Computed values

orthorhombic Sn(OH)Br (space group No. 19) was studied in r2SCAN+rVV10, where its D_calc equals 4.82 g cm⁻³, its E_compound − E_competing phases equals 10 meV per atom and its crystal binding energy relative to isolated atoms equals 3.61 eV/atom.

tetragonal BaHfOS2 (space group No. 123) was studied in r²SCAN, where its formation enthalpy equals -2.62 eV/atom.

hexagonal intermetallic NbCo3 (space group No. 186) was studied in MACE-MPA-0 (a learned potential that was trained on PBE), at its own relaxed structure and not DFT's, where its formation enthalpy equals -0.10 eV/atom. As measured, NbCo3 (phase not stated) has a formation enthalpy of -14.1 kcal/mol (298 K).

orthorhombic V3Ge2Sn (space group No. 44) was studied in PET-OMat-S (machine-learned potential) (remark: doubtful: it relaxed to a cell whose proportions differ from the given one's by over 8%), where its volume per atom equals 18.2 Å3/atom.

tetragonal Gd2RuOsP2O2 (space group No. 115) was studied in r²SCAN, where its Ru quadrupolar coupling constant C_Q (absolute value) equals 79.5 MHz, its highest nuclear quadrupole resonance frequency of ruthenium equals 23.9 MHz, its principal EFG component V_zz at the P site equals -3.33 ×10²¹ V/m² and its quadrupole asymmetry parameter for phosphorus equals 0.05.

tetragonal MgGaAlS4 (magnesium gallium aluminum sulfide) (space group No. 82) was studied in r²SCAN, where its bulk modulus equals 45 GPa.

tetragonal SrPbCo4C4 (strontium lead cobalt carbide) (space group No. 97) was studied in PBEsol, where its formation enthalpy equals 0.43 eV/atom.

Within r2SCAN+rVV10, tetragonal SiTe2 (space group No. 122) is found to have an average volume of silicon atoms by Bader partitioning of 16.2 Å^3 and an average volume of tellurium atoms by Bader partitioning of 41.6 Å^3.

Within HSE06, monoclinic HgTlInSnBr4 (space group No. 8) (remark: without LO-TO splitting) is found to have a highest Γ-point phonon frequency of 126 cm⁻¹.

Within r²SCAN, cubic NaH (sodium hydride) (space group No. 225) is found to have an electron band mass of 0.48 m_e.

hexagonal LiCaOCl (space group No. 186) was studied in r²SCAN, where its energy above the hull (EAH) equals 65 meV per atom, its crystal binding energy relative to isolated atoms equals 4.53 eV/atom and its D_calc equals 2.39 g cm⁻³.

A (101)-oriented surface of tetragonal Sr5Ge3 (strontium germanide) (space group No. 140) (half a layer of Sr termination above Sr and Ge) was studied in r²SCAN, where its surface energy γ equals 0.70 J/m2.

Sr2Ag4Zn3Sn (space group P-4m2) was studied in r²SCAN, where its N(E_F) equals 0.44 per eV per atom.

orthorhombic intermetallic Y3RhPd2 (space group No. 65) was studied in r²SCAN, where its perceptual lightness L* equals 73, its CIE a* equals 5, its colour coordinate b* equals 9 and its colour coordinate C* (CIELAB) equals 10.

rhombohedral intermetallic Zr3Fe7Co2 (space group No. 166) was studied in r²SCAN, where its Fe–Co nearest-neighbor distance equals 2.44 Å, its shortest Fe–Fe distance equals 2.46 Å, its Zr–Co nearest-neighbor distance equals 2.85 Å and its Zr–Fe nearest-neighbor distance equals 2.85 Å.

YNi2Cu3 (space group P6/mmm) was studied in r²SCAN, where its free-carrier plasma energy without interband screening equals 4.22 eV, its lowest of the three principal unscreened plasma energies equals 4.05 eV, its energy of the lowest plasmon mode equals 6.97 eV, its plasmonic quality factor −ε_1/ε_2 at 633 nm equals 0.23, its solar-weighted absorptance of an optically thick sample equals 33 % and its visible light transmission (VLT) through a 10 nm film equals 24 %.

moschelite (HgI) was studied in HSE06, where its calculated direct gap E_g^dir equals 2.63 eV, its calculated band gap in the presence of spin-orbit coupling equals 2.12 eV and its calculated minimum direct band gap with spin-orbit coupling equals 2.49 eV. Experiment gives it a band gap of 2.37 eV (at 300 K, by optical absorption, on a single crystal).

the tetragonal intermetallic Ca5InAl2 (101) surface (space group No. 140) (half a layer of Ca termination above Ca and Al) was studied in r²SCAN, where its direction-averaged surface stress (tensile positive) equals 0.4 N/m.

GdErO2Se (space group P3m1) was studied in r²SCAN (remark: 4f levels left out), where its energy above the hull (EAH) equals 7 meV per atom, its D_calc equals 8.35 g cm⁻³ and its net moment μ_net not counting the erbium 4f electrons equals 0.00 μB per formula unit.

Within r²SCAN, Co4Ga3Ge (space group Im-3m) (remark: the magnetic order is undecided) is found to have a highest magnetic moment on any atom of 0.84 μ_B, a μ_0M_s of 0.00 T, a magnitude of the spin polarisation of the Fermi-level density of states of 0.00 % and a ferromagnetic stabilization energy relative to the lowest competing magnetic order of -1 meV per magnetic atom.

tetragonal intermetallic MoPtNi2 (space group No. 139) was studied in HSE06 (remark: doubtful: it includes the strain energy of another functional's geometry), where its relative energy vs. the I-4m2 polymorph equals 59.46 meV per atom.

monoclinic BaSrHfZrO6 (space group No. 4) was studied in r²SCAN, where its pressure coefficient of the band gap dE_g/dP equals 20.0 meV/GPa, its calculated ∂E_g/∂(ln V) equals -3.21 eV, its calculated dE_g^dir/d ln V equals -3.45 eV and its modulus of hydrostatic compression equals 161 GPa.

Within r²SCAN, orthorhombic GdAcO3 (gadolinium actinium oxide) (space group No. 62) is found to have an energy above the hull (EAH) of 8 meV per atom, a crystal binding energy relative to isolated atoms of 6.87 eV/atom, a D_calc of 8.68 g cm⁻³ and a DFT+SOC formation energy of -3.650 eV/atom.

Within r²SCAN, orthorhombic SrPd4B (strontium palladium boride) (space group No. 62) is found to have a phonon cutoff energy of 72 meV.